Within r2SCAN+rVV10, Er6MnBi2 (P-62m, #189) is found to have a distance to the convex hull of 0.0 meV atom⁻¹, a DOS(E_F) of 0.38 per eV per atom, a bare Sommerfeld coefficient of 8.19 mJ/(mol K²), a density of 9.99 g/cc, a total mag. moment w/o 4f contribution of 0.97 μB per formula unit and a formation energy per atom including spin-orbit coupling of -0.545 eV per atom.

Within r2SCAN, Sr3Pd8Au (R-3m) is found to have a distance to the convex hull of 0.0 meV atom⁻¹, a cohesive energy per atom of 4.04 eV per atom, a DOS(E_F) of 0.57 per eV per atom, a bare Sommerfeld coefficient of 16.2 mJ/(mol K²), a density of 9.25 g/cc and a formation energy per atom including spin-orbit coupling of -0.574 eV per atom.

Ni2TiSi (P63/mmc, #194) was studied in r2SCAN, where its distance to the convex hull equals 43 meV atom⁻¹, its cohesive energy per atom equals 5.37 eV per atom, its DOS(E_F) equals 0.74 per eV per atom, its bare Sommerfeld coefficient equals 7.00 mJ/(mol K²) and its density equals 6.50 g/cc.

Within r2SCAN+rVV10, a-Ge32Te60Se8 (remark: a learned potential made the glass) is found to have a vibrational entropy at 300 K of 5.57 k_B per atom and a zero-point energy per atom of 21.1 meV atom⁻¹.

Within r2SCAN+rVV10, chromyl fluoride (CrO2F2) (P21/c, #14) is found to have a 50 K vibrational entropy of 11.0 J/(mol K), a 100 K vibrational entropy of 33.5 J/(mol K), a 200 K vibrational entropy of 74.5 J/(mol K), a 298 K vibrational entropy of 108.0 J/(mol K), a 600 K vibrational entropy of 180.0 J/(mol K) and a 1000 K vibrational entropy of 239.0 J/(mol K).

Within PBEsol, PdCu (R-3m) is found to have an average linear CTE at 300 K of 11.85 ppm/K, a linear thermal expansion coefficient perpendicular to the c axis at 300 K of 11.50 ppm/K, a linear expansion coefficient α_∥c at 300 K of 12.56 ppm/K, an average Grüneisen parameter at 300 K of 2.170, an isobaric heat capacity C_p at T = 300 K of 49.08 J/(mol K) and a S_298.15 of 68.10 J/(mol K).

Within PBEsol+DMFT, CaRh3GaGe (P-6m2, #187) is found to have a coefficient of the T-linear term in the electronic heat capacity of 6.696 mJ/(mol K²).

Within r2SCAN, alpha-Zr (P63/mmc) is found to have a 50 K vibrational entropy of 4.4 J/(mol K), a 100 K vibrational entropy of 14.2 J/(mol K), a 200 K vibrational entropy of 28.8 J/(mol K), a 298 K vibrational entropy of 38.3 J/(mol K), a 600 K vibrational entropy of 55.4 J/(mol K) and a 1000 K vibrational entropy of 68.0 J/(mol K). Measurements on it find a standard entropy of 39 J/(mol K) (298.15 K, evaluated compilation).

Within r2SCAN, ZnBeSe2 (Pna21, #33) is found to have a 50 K vibrational entropy of 11.2 J/(mol K), a 100 K vibrational entropy of 36.8 J/(mol K), a 200 K vibrational entropy of 81.6 J/(mol K), a 298 K vibrational entropy of 114.4 J/(mol K), a 600 K vibrational entropy of 179.2 J/(mol K) and a 1000 K vibrational entropy of 229.2 J/(mol K).

Within r2SCAN, La7Rh5 (C2/m, #12) is found to have a distance to the convex hull of 20 meV atom⁻¹, a cohesive energy per atom of 5.26 eV per atom, a DOS(E_F) of 0.62 per eV per atom, a bare Sommerfeld coefficient of 17.5 mJ/(mol K²) and a density of 7.43 g/cc.

Within r2SCAN, PdSn3 with Ag on 4 of 8 Pd sites and Zn on 12 of 24 Sn sites (remark: it fails the test of stability) is found to have a relative volume change upon formation from the pure elements of 6.69 %, a formation enthalpy ΔH_f of -0.0926 eV/atom and a decomposition energy (compound minus competing phases) of 0.077 eV/atom.

Within PBEsol+DMFT, Y2CoNi3Si4 (P-4m2, #115) (+0.5% biaxial strain in the (100) plane) is found to have a coefficient of the T-linear term in the electronic heat capacity of 21.65 mJ/(mol K²).